Computed values

VASP (PBEsol with hybrid band edges) predicts that 4H-SiC, doped with 10^20.5 cm⁻³ Al, grown at 2200 °C with anion share 1 has a log10 p (cm^-3) of 18.20, an acceptor depth of 0.354 eV, a log₁₀ of the charge carried by compensating defects in e per cm³ of 18.59 and a chemical potential excess over saturation of 0.116 eV. r2SCAN, from the optical spectrum gives Mg2Zr2Se2S3 in P-3m1 a ħω_p (Drude) of 3.36 eV. r2SCAN+rVV10 gives K2PtAs2 in Cmcm an average volume per atom of 27.3 Å^3/atom. GGA-PBEsol predicts that InBN2 in P-4m2 (remark: doubtful) has a ⟨ε∞⟩ of 8.664 and a directionally averaged long-wavelength refractive index of 2.943. r2SCAN+rVV10 predicts that MnPS3 in C2/m has an E_form of -0.67 eV per atom. Experimentally, unstrained TiB2 (P6/mmm) has a volume of 8.59 Å³/atom (diffraction). GGA-PBEsol gives hexagonal TiB2 (-4.5% biaxial strain in the (0001) plane) an average volume per atom of 7.8 Å^3/atom. LDA predicts that MgAgCd2 in Fm-3m (remark: without LO-TO splitting) has an ω_max(Γ) of 240 cm-1. r2SCAN+U+rVV10 predicts that MnCl in I4/mmm has a largest site-resolved magnetic moment of 4.57 μ_B, a magnetic polarization J of 0.00 T and an energy of the lowest non-ferromagnetic order relative to the ferromagnetic state of -151 meV per magnetic atom.